Calculated properties

| Compound | Symmetry | Case | experiment | Theory | Remark | Volume [Å³/atom] |
|---|---|---|---|---|---|---|
| Ru<sub>3</sub>CuAl<sub>2</sub> | P3m1 | - | - | r2SCAN | - | 14 |
| Na3CeNp2N6 | C2/m | - | - | r2SCAN | - | 15 |
| L12 HfPt3 | Pm-3m | - | HfPt3 (P63/mmc): volume 15.83 Å³/atom (diffraction) | LDA | - | 15 |
| SrCu<sub>2</sub>O<sub>2</sub> | I4<sub>1</sub>/amd | +0.8% uniaxial deformation along [110] | - | PBEsol | - | 14 |
| Zr3CuSi3As3 | P4/nmm | - | - | r2SCAN | - | 17 |
| Sc<sub>3</sub>As<sub>2</sub>S | Immm | - | - | r2SCAN | - | 20 |
| Tl<sub>2</sub>BaMo<sub>2</sub>O<sub>8</sub> | R-3m | - | - | r2SCAN | - | 18 |
| Ag<sub>2</sub>AuPSe<sub>4</sub> | I-4 | - | - | r2SCAN+rVV10 | - | 24 |
| Ti2O(PO4)2·H2O | P21 | - | - | r2SCAN | - | 11 |
| silicon diselenide | P-3m1 | (0001) biaxial strain, ε = +0.75% | unstrained SiSe2 (Ibam): volume 28.25 Å³/atom (diffraction) | r2SCAN+rVV10 | - | 22 |
| Ti2Cu3Al | Cmmm | - | - | HSE12s | doubtful: it relaxed to a cell whose proportions differ from the given one's by over 8% | 14 |
| MgHgS<sub>2</sub> | R-3m | (0001) biaxial strain, ε = -0.5% | - | r2SCAN | - | 24 |
| Ba<sub>2</sub>SrLaSe<sub>4</sub> | P2/m | - | - | r2SCAN+rVV10 | - | 32 |
| Ca<sub>3</sub>In<sub>2</sub>Ge<sub>3</sub>O<sub>12</sub> | Ia-3d | - | - | r2SCANh | - | 12 |
| NSe<sub>2</sub>O | P-1 | at 0.5 GPa | - | r2SCAN+D3(BJ) | - | 19 |
| AgMn<sub>2</sub>InTe<sub>4</sub> | I-42m | (001) biaxial strain, ε = -1.5% | - | HSE06 | - | 33 |